Simulation summary

At the DFT-r2SCAN level, PdCr4V5 [P4/mmm, tetragonal] shows a volume of 13.1 Å³/atom.
According to DFT-HSE06, AuLiRb2H6 [I4/mmm, tetragonal] (uniaxial [100] strain of -1%) has a volume of 16.4 Å³/atom.
According to DFT-r2SCAN, wurtzite CdS [P63mc, hexagonal] (uniaxial [0001] strain of -2%) has a volume of 25.2 Å³/atom. As measured, unstrained CdS (P63mc) has a volume of 25.12 Å³/atom (diffraction).
At the SevenNet-l3i5+D3(BJ) (machine-learned potential) level, LiRuF6 [P312] (-1.2% biaxial strain in the (0001) plane) shows a volume of 11.8 Å³/atom.
At the r2SCAN+rVV10 level, Ge3SeS2 [Pnma, orthorhombic] shows a volume of 22.1 Å³/atom.
According to DFT (LDA), GaAlZn2Ag2Se6 [P1, triclinic] has a volume of 23.1 Å³/atom.
According to HSE06+D3, RuO4 [C2/c, monoclinic] (-2% (001) biaxial strain) has a volume of 15.9 Å³/atom.
At the DFT-r2SCAN level, LaMgB5O10 [P21/c] shows a volume of 9.3 Å³/atom. When it is measured, the volume is 9.40 Å³/atom (diffraction).